Simulation summary

monoclinic Ge<sub>2</sub>P<sub>2</sub>S<sub>6</sub> (P2<sub>1</sub>/c, no. 14) by r2SCAN+D4 (remark: without LO-TO splitting) => highest zone-center phonon 603 cm⁻¹
rhombohedral RuSc<sub>2</sub>LaO<sub>6</sub> (R3, no. 146) by MACE-MPA-0+D3(BJ) (machine-learned potential) (remark: without LO-TO splitting) => highest zone-center phonon 588 cm⁻¹
InGaAlN3 (P3m1) by PBEsol (remark: without LO-TO splitting) => highest zone-center phonon 743 cm⁻¹
cubic CoAsS (P2<sub>1</sub>3, no. 198) by PBEsol (remark: without LO-TO splitting) => highest zone-center phonon 392 cm⁻¹
rutile-type RuO<sub>2</sub> by PET-OMAD-S (machine-learned potential) (remark: without LO-TO splitting) => highest zone-center phonon 711 cm⁻¹; vs experimental value: highest zone-centre phonon 715 cm⁻¹ (rutile, B2g, highest of Raman-active modes only, Raman scattering)
tetragonal Cu<sub>2</sub>CoTi (P4mm, no. 99) by MACE-MPA-0 (machine-learned potential) (remark: without LO-TO splitting) => highest zone-center phonon 244 cm⁻¹
O3-RhNaO<sub>2</sub> by PET-OMAD-S (machine-learned potential) (remark: without LO-TO splitting) => highest zone-center phonon 512 cm⁻¹
alpha-TeO<sub>2</sub> by r2SCAN+rVV10 (remark: without LO-TO splitting) => highest zone-center phonon 775 cm⁻¹; vs experimental value: highest zone-centre phonon 786 cm⁻¹ (at 85 K, by Raman scattering, on a single crystal)